| formula | symmetry | case | functional | remark | result | expt. |
|---|---|---|---|---|---|---|
| Mo3Nb3Pt2 | R32 | - | LAK | doubtful: it includes the strain energy of another functional's geometry | heat of formation -0.30 eV per atom | - |
| orthorhombic Zn3Ba2Ge | Fmmm | - | r²SCAN | - | Ge 4p electron count per atom (filled states) 4.3; occupied Ge 4p band centre relative to EF -1.85 eV | - |
| monoclinic W2Tl2O7 | P21/c | - | r²SCAN | - | net magnetization 0.00 Bohr magnetons per atom | - |
| cubic NdSr3Ge4O12 | Im-3m | - | r²SCAN+rVV10 | - | lowest principal plasma energy 3.44 eV; principal plasma energy ratio ħω_p,mid/ħω_p,max 1; planar-surface αs 59 %; luminous transmittance in daylight (10 nm film) 98 %; −ε1/ε2 at 633 nm 0.00; power reflection coefficient at 633 nm 0.00 % | - |
| monoclinic IrY2CaO6 | P21/c | - | r²SCAN | - | Pugh's ductility index (B/G) 3.34; compressional wave velocity 5.58 km s⁻¹; shear wave velocity 2.58 km s⁻¹; average sound velocity 2.91 km s⁻¹; TD 372 K; minimum phonon thermal conductivity 1.1 W/mK | - |
| cubic In2Ni6N | Fm-3m | (111) facet, 4.3 Å film | N12 | - | density of electronic states g(E) within roughly 0.2 eV on either side of the Fermi level 0.922 states/eV per atom | - |
| cubic Ir3Cr | Pm-3m | (110) facet, top layer half a plane of CrIr, then 2 Ir | r²SCAN | - | work function 4.62 eV | - |
| La2GeI2 | R-3m | electrons | HSE06+SOC | - | (PF/τ)_max (300 K) 22 ×10¹⁰ W/(m K² s); (PF/τ)_max (600 K) 41 ×10¹⁰ W/(m K² s); (PF/τ)_max (900 K) 58 ×10¹⁰ W/(m K² s) | - |
| orthorhombic CH5FO4PSc | P212121 | - | r²SCAN+rVV10 | - | atomic volume 9.8 Å³/atom | volume = 10.21 Å³/atom (93 K, diffraction) |
| zinc blende cadmium(II) telluride | F-43m | As_Te–Vac_Cd pair | HSE06 | As_Te–v_Cd(+2) can rearrange into a lower defect; As_Te–v_Cd can rearrange into a lower defect | spin magnetic moment in the +2 charge state 1 Bohr magnetons | - |
| orthorhombic InSbTe3 | Pnma | - | r²SCAN+rVV10 | - | elastic stiffness constant C11 18.5 GPa; elastic stiffness constant C12 12.8 GPa; elastic stiffness constant C13 13.2 GPa; elastic stiffness constant C22 49.4 GPa; elastic stiffness constant C23 9.8 GPa; elastic stiffness constant C33 33.9 GPa | - |
| TaRuFe4 | F-43m | - | r²SCAN | doubtful | heat of formation -0.06 eV per atom | - |